crystal; space group; case; method; remark; result; experiment
In4As3Sb; P3m1; -; PBEsol+D3(BJ); -; volume 28.9 Å³/atom; -
B1 Pt4 Si1; C2/m, monoclinic; -; DFT (r2SCAN); -; "nearest neighbours (Pt–B) 2.23 Å; nearest neighbours (Pt–Si) 2.42 Å"; -
Sc3IrAg2; Cmmm; -; DFT (r2SCAN); -; states at Fermi level with spin-orbit coupling 0.59 per eV per atom; -
Ba1 Bi2 Rh2; Fddd, orthorhombic; -; r2SCAN+rVV10; -; "reflectance (450 nm) 37 %; reflectance (550 nm) 42 %; reflectance (633 nm) 48 %; reflectance (650 nm) 49 %"; -
scheelite-type BaMoO4; I41/a, tetragonal; -; DFT (r2SCAN); -; volume 16.7 Å³/atom; volume = 16.67 Å³/atom (298 K, diffraction)
S1 Te5 Zn6; Cm, monoclinic; -1% (001) biaxial strain; HSE06+D3(BJ); -; lowest optical phonon at the zone centre (negative if imaginary) 41.90 cm⁻¹; -
periclase (MgO); -; point defect v_O; r2SCAN with HSE06 band edges; further charges may be stable; "unpaired electrons (charge +2) 0.00; unpaired electrons (charge +1) 1; unpaired electrons (charge 0) 0.00"; -
Al2 Cu1 Mo1; Pmmm, orthorhombic; -; HISS; -; computed band gap 0.00 eV; -
Ag1 La4 Pd3; Pmm2, orthorhombic; -; DFT (r2SCAN); -; phonon-limited resistivity at 300 K 36.0 μΩ cm; -
(010) Br1 Cl1 H1 Na1 surface; Cm, monoclinic; d_slab = 8.8 Å; PET-OMAD-S (machine-learned potential); -; surface energy 0.12 J/m2; -
Pd1 Rb2 Se2; Immm, orthorhombic; point defect Ba_Rb, substituted fraction x = 1/16; r2SCAN+SOC; doubtful: it includes the strain energy of another functional's geometry; substitution energy -1.11 eV; -
Al1 Cu1 Ge1 S4; I-4, tetragonal; calculated at 300 K; DFT (r2SCAN); -; "lattice thermal conductivity 9.2 W/(m K); isotopically pure lattice thermal conductivity 9.4 W/(m K); lattice thermal conductivity in 100 nm grains 4.0 W/(m K); lattice thermal diffusivity 5.1 mm²/s; isochoric heat capacity 1.80 MJ/(m³ K); heat capacity weighted anharmonic linewidth percent of frequency 1.7"; -
hexagonal close-packed Ni; -; -; DFT (LDA); -; net magnetic moment 0.58 μB/atom; Ni (Fm-3m): saturation moment per atom = 0.6 μB (bulk value)
Cs2 Se4 Si1; C2/m, monoclinic; -; r2SCAN+rVV10; -; "elastic constant (C11) 34.8 GPa; elastic constant (C12) 7.8 GPa; elastic constant (C13) 12.0 GPa; elastic constant (C22) 32.7 GPa; elastic constant (C23) 6.4 GPa; elastic constant (C33) 30.8 GPa"; -
Sn3GeTe4; P4/mmm; -; r2SCAN+rVV10; -; "plasmonic quality −ε1/ε2 at 633 nm 0.68; sunlight absorbed by an opaque piece 28 %; daylight through a 10 nm film 11 %; width of hyperbolic range 0.00 eV; mean interband ε2 from 800 to 2500 nm 58"; -
C5H8N6O; P21/c, monoclinic; -; r2SCAN+rVV10; -; volume 9.7 Å³/atom; volume = 10.14 Å³/atom (123 K, diffraction)
Ba3 In2 O6; I4/mmm, tetragonal; point defect F_O, Wyckoff position 4e (0, 0, 0.3), at the chemical potential limit most favorable to the defect; r2SCAN with HSE06 band edges; further charges may be stable; "formation energy with Fermi level at valence band top (charge +1) -1.40 eV; formation energy with Fermi level at valence band top (charge 0) 0.69 eV"; -
CmS; Fm-3m; -; DFT (r2SCAN); -; "formation energy with spin-orbit coupling -2.117 eV/atom; states at Fermi level with spin-orbit coupling 0.47 per eV per atom"; -
FrCoPO4; Pna21; -; r2SCAN+U; -; mean spins with what they induce (Co) 3 μB; -
La1 Rh2 Sc1 Te2; P-4m2, tetragonal; -; PET-OMat-S (machine-learned potential); -; bulk modulus 92 GPa; -
O2 Sc1 Se1 Y1; P21/m, monoclinic; point defect O_Se, optimal growth conditions for forming the defect; r2SCAN with HSE06 band edges; -; formation energy with Fermi level in mid gap 2.15 eV; -
Al1 Mg6 Zn1; P-6m2, hexagonal; -; DFT (r2SCAN); -; "states at the Fermi level per eV per atom of its element (Zn 3d) 0.006; states at the Fermi level per eV per atom of its element (Al 3p) 0.49"; -
wolframite InTaO4; -; +1% (001) biaxial strain; hybrid DFT (HSE06); -; "lattice constant a 4.885 Å; lattice constant b 5.856 Å; lattice constant c 5.118 Å; density 8.162 g/cm³; mean distance to the nearest neighbour 1.963 Å; shortest distance from In to its first shell of neighbours 2.139 Å"; InTaO4 (P2/c): a = 4.829, b = 5.779, c = 5.159 Å (powder XRD, on the paper's own axes)
Mg1 Pd2 Zr1; Fm-3m, cubic; -; revTPSS; -; density of states within about 0.2 eV of the Fermi level 0.639 states/eV per atom; -